Calculated properties

With PBE, we obtain for a neutral V<sub>O</sub> center (next to 1 Si and 1 Ti) in orthorhombic O6 Si2 Ti1 (space group C222) (36-atom supercell, referenced to the pure elements) (remark: doubtful) a ΔE<sub>f</sub> of 5.54 eV. Calculations on CsRbBr5Cl (space group P21/m) (no spin) with r2SCAN+rVV10 yield a theoretical band gap of 2.50 eV. With PBE, we obtain for cubic Ag1 F12 Mn4 (space group Im-3m) a theoretical band gap of 0.00 eV. Calculations on monoclinic F6 Fe1 Tl3 (space group P2<sub>1</sub>/c) with r2SCAN+rVV10 yield an average volume per atom of 17.8 A^3/atom. Calculations on triclinic C1 N2 O4 Pr2 Si1 (space group P-1) with r2SCAN+rVV10 yield an E<sub>form</sub> of -2.60 eV per atom. With r²SCAN, we obtain for tetragonal H1 O2 Sr1 V1 (space group P4/mmm) a magnetic moment of 0.00 μB per atom. With r²SCAN, we obtain for tetragonal Bi2 I1 Lu1 O4 (space group P4/mmm) a density of 8.95 g/cc, an E<sub>compound</sub> − E<sub>competing</sub> phases of -30 meV/atom and a cohesive energy (E<sub>coh</sub>) of 4.75 eV per atom. With r2SCAN+rVV10, we obtain for tetragonal Na1 O6 Ta4 (space group P4/mmm) a spectral width of the hyperbolic region of 0.00 eV, a C* value in CIELAB colour space of 1, a L* value of 66, a CIE a* of 0.00, a CIELAB b* of -1 and a plasma energy (minimum over polarisation directions) of 3.19 eV. With r2SCAN+rVV10, we obtain for tetragonal Al1 Be1 Ga1 Te4 (space group I-4) an E<sub>form</sub> of -0.46 eV per atom. With PBEsol, we obtain for Cs2SiF6 (space group Fm-3m) (on the lattice of Cs2GeF6) an ε<sub>s</sub> of 6.4. Calculations on tetragonal Mg1 Pb2 S2 Se1 (space group I4/mmm) with HSEsol yield a theoretical smallest direct gap of 1.780 eV. With LDA, we obtain for tetragonal Al1 As4 Ga2 In1 (space group P-4m2) a theoretical smallest direct gap of 0.426 eV. Experimentally, TaC (Fm-3m) at ambient pressure has a volume of 11.04 Å³/atom (diffraction). Calculations on B1 TaC (pressure: 2.5 GPa) with LDA yield an average volume per atom of 10.8 A^3/atom. With PBEsol, we obtain for cubic ordered Mg<sub>0.25</sub>Zn<sub>0.75</sub>O (space group Pm-3m) a VRH shear modulus G of 82.47 GPa, a Hill Young's modulus E<sub>H</sub> of 214.7 GPa, a Γ-point frequency of the computational cell's topmost phonon branch of 474.6 cm-1, a mixing enthalpy with respect to Fm-3m MgO and Fm-3m ZnO of -6.230 meV/atom, a Hill-averaged Poisson ratio of 0.302 and a polycrystalline P-wave velocity of 6.896 km s⁻¹. Calculations on monoclinic Fe1 Rh1 Se4 (space group P2<sub>1</sub>/c) with r²SCAN yield a maximum local magnetic moment of 2.96 μ_B, a J<sub>s</sub> of 0.00 T, an abs((N_↑ − N_↓)/(N_↑ + N_↓)) at E<sub>F</sub> of 0.0 % and an energy by which FM order is favored over the best competing order of -16 meV per magnetic atom. Calculations on monoclinic S28 Ti9 Zr5 (space group P2/m) with r2SCAN+rVV10 yield an ε<sub>s</sub> of 68.5. Calculations on a neutral Hf<sub>Ge</sub> center (site 2 of 2) in tetragonal Ge2 Hf1 O8 Zr1 (space group I-4) (periodic cell with 24 atoms) with PBE yield a mean radial displacement of the defect's first coordination shell (positive outward) of 0.175 Å and a displacement d<sub>max</sub> of the most displaced host atom of 0.182 Å. With PBEsol, we obtain for orthorhombic Al1 Cu3 (space group Pmmm) (lattice fixed to that of NiCu<sub>3</sub>) an electrical resistivity at 300 K of 3.0 uOhm cm. With r²SCAN, we obtain for tetragonal Ni4 Sb1 (space group I4/m) a theoretical band gap of 0.00 eV. With HSEsol, we obtain for SrGdCuO4 (space group I4mm) a magnetic moment of 1.00 μB per atom. As measured, Cs2AgBiBr6 (Fm-3m) has a band gap of 1.95 eV (double perovskite, diffuse reflectance). Calculations on cubic Cs<sub>2</sub>AgBiBr<sub>6</sub> with PBE+D3(BJ) yield a theoretical band gap of 1.30 eV. Calculations on rhombohedral Bi1 Sb1 Se2 Te1 (space group R3m) with GLLB-SC yield a hole effective mass (harmonic mean over directions) of 0.151 m0. With r²SCAN, we obtain for tetragonal Be3 Ni4 (space group P4/mmm) an average volume per atom of 9.4 A^3/atom. Experimentally, O1 Zn1 (adamantine, P63mc) has a band gap of 3.3 eV (300 K). With PBE+D4, we obtain for hexagonal O1 Zn1 (space group P6<sub>3</sub>mc) a theoretical band gap of 0.66 eV.